First-principles data

With r²SCAN, we obtain for the (301) surface of MgP2 in I4122 a surface energy of 0.85 J/m².

With GGA-PBEsol, we obtain for tetragonal TiRh (+1.5% shear, axes [100] and [001]) a density of states within about 0.2 eV of the Fermi level of 1.233 states/eV per atom, a mean Fermi velocity of 3.511 10⁵ m/s, an energy relative to the unstrained cell of 0.500 meV/atom and a shear stress of 0.790 GPa.

With HSE, we obtain for KFeF6 in R-3 (remark: doubtful: the result may have an error that comes from the set-up or the analysis) a median energy of the optical transitions of 7.393 eV.

With r²SCAN, we obtain for the 99Ru Mössbauer spectrum of LaNb2Ru2 in I4/mmm an isomer shift against Ru metal (Ru) of 0.39 mm/s, a quadrupole coupling (Ru) of -0.76 mm/s, a field gradient Vzz (Ru) of -9.78 ×10²¹ V/m² and a field gradient's asymmetry (Ru) of 0.00.

With r²SCAN, we obtain for Y4Ag3Au2 in P-3m1 an interband ε2 (3 eV) of 6.7 and an interband ε2 (5 eV) of 5.8.

With HSE, we obtain for ordered AgInSe0.5S1.5 in C2 a lowest optical phonon at the zone centre (negative if imaginary) of 34.86 cm⁻¹.

Calculations on ordered Mg0.5Zn0.5O in I-42d (+1.5% (001) biaxial strain, out-of-plane dimension fixed) with MACE-MPA-0 (machine-learned potential) yield an energy relative to the unstrained cell of 4.246 meV/atom and a mean in-plane stress, positive in tension of 3.559 GPa.

With r²SCAN+rVV10, we obtain for Rb6MnS4 in P6_3mc an energy above hull of 0.0 meV/atom, a cohesive energy of 3.18 eV/atom and a density of 3.25 g/cm³.

Calculations on Ti2AsN in R3m with r²SCAN yield a colour CIELAB (L*) of 76, a colour CIELAB (a*) of 1, a colour CIELAB (b*) of 2 and a colour CIELAB (C*) of 2.

Calculations on NbO(PO4) in Pna21 with r²SCAN yield an energy above hull of 0.0 meV/atom, a cohesive energy of 6.12 eV/atom and a density of 3.33 g/cm³.

With r²SCAN, we obtain for Bi2MoO6 in Pbca a density of 8.47 g/cm³. When Bi2MoO6 (γ, koechlinite, Pca21) is measured, the density is 8.26 g/cm³ (pycnometry).

With r²SCAN+rVV10, we obtain for C14H12CuN6NiO2 in C2/c a bulk modulus of 28 GPa.

With r²SCAN, we obtain for SmBiO3 in C2/m a distance to the next valence band of 0.42 eV.

With G0W0+BSE, we obtain for NaLiSrSiO4 in I-4 (-3% equibiaxial strain in (001)) a binding energy of the lowest direct exciton of 0.763 eV and a refractive index at 589 nm with excitons of 1.746.

Calculations on Se3Te2 in Cc (+1.2% biaxial strain in the (001) plane) with DD-r²SCANH yield a theoretical band gap of 1.42 eV. In the lab, Te0.4Se0.6 (alloy, P3121) shows a band gap of 1.25 eV (film, transmittance and reflectance).

With r²SCAN+rVV10 with HSE06 band edges, we obtain for Pnma Ni2Si(001) on P21/c As2Se3(010) (remark: this method failed a lab check: a barrier's change between two metals on one substrate) an electron barrier of 1.14 eV and a hole barrier of 0.82 eV.

Calculations on orthorhombic black P with r²SCAN + SOC (remark: The undoped crystal's own electrons and holes change the coefficient by 10 μV/K or more up to 10¹⁹ per cm³ at 300 K, up to 10¹⁹ at 600 K and up to 10²⁰ at 900 K, and the second set's often at heavier doping and lower temperature too. Those values, of which some even have their sign reversed, hang on the gap, and on giving electrons and holes the same relaxation time. r2SCAN can close a real gap. HSE06 gives these bands a gap of 0.41 eV) yield a undoped Seebeck coefficient (a, 300 K) of 34 μV/K, a undoped Seebeck coefficient (a, 600 K) of -91 μV/K, a undoped Seebeck coefficient (a, 900 K) of -134 μV/K, a undoped Seebeck coefficient (b, 300 K) of -81 μV/K, a undoped Seebeck coefficient (b, 600 K) of -88 μV/K and a undoped Seebeck coefficient (b, 900 K) of -78 μV/K.

With SevenNet-l3i5 (machine-learned potential), we obtain for CrMo2C2 in R-3m a formation energy of -0.05 eV per atom.

With SevenNet-l3i5+D3(BJ) (machine-learned potential), we obtain for Cs2PdS2 in Immm a formation energy of -0.97 eV per atom.

With r²SCAN, we obtain for MoCoIr2 in Ama2 a theoretical band gap with spin-orbit coupling of 0.00 eV.

Calculations on P21/c Pd7Se2(10-1) on P-6m2 WC(10-11), fit 3 with r²SCAN+rVV10 yield a work of separation of 3.76 J/m², a shortest distance across of 2.10 Å and a contact potential of 0.695 eV.

Calculations on MgAl2O4 (100) [Fd-3m]/LiF (100) [Fm-3m] with r²SCAN+rVV10 yield a shortest distance across of 1.87 Å.

With r²SCAN, we obtain for Mg4Ag2In5 in P2/m a volume of 21.8 Å³ per atom.

Calculations on KNaAl2O(AsO4)2 in Pnma (at 300 K) with r²SCAN yield a frequency below which heat is carried in 100 nm grains (90%) of 552 cm-1.